DFT results

Q: What does HSE06 give for WC-type vanadium nitride?
A: The computed band-gap energy is 0.00 eV.
Measurements on VN (NaCl type, Fm-3m) find a band gap of 0 eV (a metal, no gap).

Q: What does HSE06@PBE give for vacancy-ordered double perovskite rubidium hexachlorostannate (at 2 GPa)?
A: The computed band-gap energy is 3.71 eV.
As measured, Rb2SnCl6 (Fm-3m) at ambient pressure has an optical gap of 4.42 eV (powder, diffuse reflectance).

Task: estimate the HSE06 result for Al2Cu3LaO6 (C2/m).
Answer: computed band-gap energy 3.17 eV

Q: What does PBE give for Ga6GdNa (P4/mmm) (-4.5% biaxial (110) strain at constant perpendicular cell length)?
A: The computed band-gap energy is 0.00 eV.

Task: estimate the HSE06 result for tetragonal germania (TiO2 (rutile) type input geometry).
Answer: computed band-gap energy 3.56 eV
When it is measured, the band gap is 4.68 eV (rutile).

Task: estimate the HSE06@PBE result for rock-salt MgSe (Fm-3m) (+3% uniaxial strain along [110], other dimensions held).
Answer: computed band-gap energy 2.44 eV
Measurements on unstrained MgSe (zinc blende, F-43m) find a band gap of 4.05 eV (300 K).

Q: What does PBE give for silver ferrite (Pna21)?
A: The computed band-gap energy is 0.34 eV.
In experiments on AgFeO2 (3-layer polytype, R-3m), the optical gap is 1.82 eV (powder, diffuse reflectance).

Q: What does HSE06+D3 give for double perovskite Ba2ScTaO6 (Fm-3m)?
A: The computed band-gap energy is 4.75 eV.
Experiment gives it a band gap of 4.66 eV (powder, diffuse reflectance).

Q: What does HSE06 give for NaLiCu2S2 (P-42m)?
A: The computed band-gap energy is 1.92 eV.

Task: estimate the PBE0 result for TiSiO4 (P2) (+2.25% uniaxial strain along [010], other dimensions held).
Answer: computed band-gap energy 6.44 eV

Q: What does HSE06 give for CCl2W2 (R-3m)?
A: The computed band-gap energy is 0.91 eV.

Task: estimate the HSE06 result for Sn2WO5 (C2/m).
Answer: computed band-gap energy 2.94 eV